crystal & symmetry & case & experimental value & method & remark & result \\
\hline
2H-WTe2 & P63/mmc & - & - & r²SCAN+D4 & - & exfoliation energy 20.4 meV/Å²; exfoliation energy without the dispersion term 4.77 meV/Å² \\
orthorhombic perovskite samarium scandate & - & with r2SCAN cell and atomic positions & SmScO3 (Pnma): band gap 5.55 eV (film, ellipsometry) & DD-RSH-CAM & 4f levels left out & calculated least direct gap 7.65 eV \\
Ca$_{3}$Pt$_{2}$P$_{3}$ & Cmcm, no. 63 & - & - & r2SCAN & - & colour CIELAB (L*) 67; colour CIELAB (a*) -2; colour CIELAB (b*) -2; colour CIELAB (C*) 2 \\
Cs$_{4}$AgI$_{3}$ & Cmmm, no. 65 & external pressure of 8 GPa & - & AM05 & - & volume 37.3 Å³/atom \\
Bi$_{2}$MgHfO$_{6}$ & P2$_{1}$/c, no. 14 & for T = 300 K & - & r2SCAN & - & lattice thermal conductivity 1.9 W/(m K); isotopically pure lattice thermal conductivity 1.9 W/(m K); lattice thermal conductivity in 100 nm grains 1.5 W/(m K); lattice thermal diffusivity 0.71 mm²/s; isochoric heat capacity 2.66 MJ/(m³ K); heat capacity weighted anharmonic linewidth percent of frequency 5.0 \\
La$_{4}$AsSe$_{3}$ & Pm$\bar{3}$m, no. 221 & - & - & r²SCAN+rVV10 & - & shear modulus 40.3 GPa; Young's modulus 103 GPa; Poisson ratio 0.27; density 6.34 g/cm³; hydrostatic bulk modulus 75.5 GPa; universal anisotropy index 2.1 \\
ordered HgS$_{0.5}$Se$_{0.5}$ & P3m1, no. 156 & - & - & PBEsol & - & elastic Debye temperature 152.5 K \\
Ti$_{2}$FePtSb$_{2}$ & I$\bar{4}$2d, no. 122 & electrons as charge carriers & - & r²SCAN+SOC & The undoped crystal's own electrons and holes change the coefficient by 10 μV/K or more up to 10¹⁹ per cm³ at 900 K, and the second set's often at heavier doping and lower temperature too. Those values hang on the gap, and on giving electrons and holes the same relaxation time. HSE06 gives these bands a gap of 1.55 eV & highest power factor over relaxation time (300 K) 10 ×10¹⁰ W/(m K² s); highest power factor over relaxation time (600 K) 26 ×10¹⁰ W/(m K² s); highest power factor over relaxation time (900 K) 39 ×10¹⁰ W/(m K² s) \\
CsZnScSe$_{3}$ & Cmcm, no. 63 & - & - & r²SCAN+rVV10 & - & mean electron effective mass 1.00 m_e \\
In2Se2S & I41md & - & - & r²SCAN+rVV10 & - & energy above hull 86 meV/atom; cohesive energy 3.38 eV/atom; density 4.23 g/cm³ \\
SrTiGe$_{2}$O$_{7}$ & C2, no. 5 & - & - & r2SCAN & - & strongest infrared line 698 cm-1; strongest infrared line's intensity 1958 km/mol; total infrared intensity 11690 km/mol; highest polar longitudinal frequency 894 cm-1 \\
rubidium hexafluoroarsenate (RbAsF$_{6}$) & R$\bar{3}$m, no. 166 & - & - & r2SCAN & - & formation energy -2.64 eV/atom \\
AgZn$_{3}$InS$_{5}$ & P1, no. 1 & silver monovacancy, 1a site, fractional coordinates 0, 0, 0, growth limit where the defect forms most readily & - & r²SCAN with HSE06 band edges & further charges may be stable & formation energy with Fermi level at valence band top (charge +1) 1.91 eV; formation energy with Fermi level at valence band top (charge 0) 1.31 eV; formation energy with Fermi level at valence band top (charge -1) 1.58 eV \\
Bi$_{2}$ScAlO$_{6}$ & R3, no. 146 & - & - & rSCAN & - & energy of mixing from BiAlO3 and BiScO3 in the R3c structure 10.22 meV/atom \\
ordered Cs$_{0.4}$Li$_{0.6}$At & C2/m, no. 12 & (100)-plane biaxial strain: +1.2% & - & HSE06 & - & calculated smallest direct gap 3.729 eV; energy relative to the unstrained cell 0.388 meV/atom; mean in-plane stress, positive in tension 0.141 GPa \\
AgZnVO$_{4}$ & I$\bar{4}$, no. 82 & free holes & - & HSE06+SOC & The holes are so heavy that they may hop rather than move in bands, which the calculation assumes & highest power factor over relaxation time (300 K) 24 ×10¹⁰ W/(m K² s); highest power factor over relaxation time (600 K) 30 ×10¹⁰ W/(m K² s); highest power factor over relaxation time (900 K) 31 ×10¹⁰ W/(m K² s) \\
Fm-3m MgS(100) on I4/mmm Ba2SnO4(001) & - & - & - & r²SCAN+rVV10 & - & work of separation 0.508 J/m²; shortest distance across 1.97 Å; interface dipole 1.67 eV \\
Ca$_{2}$HfSnN$_{4}$ & P2/m, no. 10 & - & - & r2SCAN & - & strongest infrared line 291 cm-1; strongest infrared line's intensity 4124 km/mol; total infrared intensity 12944 km/mol; highest polar longitudinal frequency 619 cm-1 \\
SrPbW$_{2}$O$_{8}$ & I$\bar{4}$, no. 82 & - & - & evGW0@r²SCAN & - & calculated band gap 6.00 eV \\
CaNi$_{3}$(P$_{2}$O$_{7}$)$_{2}$ & P2$_{1}$/c, no. 14 & for T = 300 K & - & r²SCAN+U & - & median free path (heat carriers) 26 nm; median speed (heat carriers) 3.5 km/s; median lifetime (heat carriers) 6.3 ps \\
Cs2NiH6 & Fm-3m & - & - & r2SCAN & - & mean electron effective mass 1.20 m_e \\
Co$_{5}$B$_{2}$ & C2/c, no. 15 & - & - & PBEsol & - & net magnetic moment 0.72 μB/atom \\
Ca$_{2}$SnO$_{4}$(010)/Bi$_{2}$O$_{2}$Se(112) stack & - & - & - & r²SCAN+rVV10 & - & work of separation 1.73 J/m²; shortest distance across 2.24 Å; interface dipole -1.98 eV \\
Mg$_{6}$ZnMnO$_{8}$ & P4/mmm, no. 123 & for T = 300 K & - & r²SCAN+U & - & lattice thermal conductivity (a) 21 W/(m K); lattice thermal conductivity (b) 21 W/(m K); lattice thermal conductivity (c) 21 W/(m K) \\
Li$_{3}$TaTe$_{4}$ & P$\bar{4}$3m, no. 215 & - & - & PET-OMat-S (machine-learned potential) & - & shear modulus (Hill average) 2.60 GPa; Young's modulus (Hill average) 7.00 GPa; elastic constant C11 19.44 GPa; elastic constant C12 1.60 GPa; elastic constant C44 0.75 GPa; Poisson's ratio (Hill average) 0.345 \\
Zr$_{3}$Mn$_{8}$Al & Cm, no. 8 & - & - & r2SCAN & - & magnetisation 0.007 T; spin polarisation at Fermi level -4 % \\
Sr$_{5}$Bi$_{3}$H & I4/mcm, no. 140 & - & - & HSE06 & - & calculated band gap 0.88 eV \\
Ru$_{6}$Al$_{5}$Si & Cmmm, no. 65 & - & - & r2SCAN & - & plasma frequency 6.58 eV; rms Fermi velocity 5.55 ×10⁵ m/s; resistivity times mean free path 7.21 ×10⁻¹⁶ Ω m²; lowest plasma frequency 5.95 eV; highest plasma frequency 6.97 eV; resistivity times mean free path along best axis 6.54 ×10⁻¹⁶ Ω m² \\
CdAs$_{2}$O$_{6}$(10$\bar{1}$0)/Bi$_{4}$Ge$_{3}$O$_{12}$(100) stack & - & - & - & r²SCAN+rVV10 & - & work of separation 0.99 J/m²; shortest distance across 1.83 Å; interface dipole 0.37 eV \\
Sc$_{5}$TiNi$_{6}$ & Immm, no. 71 & - & - & r2SCAN & - & resistivity times mean free path along worst axis 11.7 ×10⁻¹⁶ Ω m² \\
Y$_{3}$Ni$_{2}$Si$_{2}$ & Immm, no. 71 & - & - & r2SCAN & - & interband ε2 (3 eV) 8.0; interband ε2 (5 eV) 7.7 \\
Pt_Ti substitutional defect at the C54 TiSi$_{2}$(010)/Si(001) interface & - & 1.35×10¹⁴/cm² & - & r2SCAN & another sort of site lies lower; an idealized interface; this method failed its lab check & electron barrier 0.31 eV; hole barrier 0.47 eV \\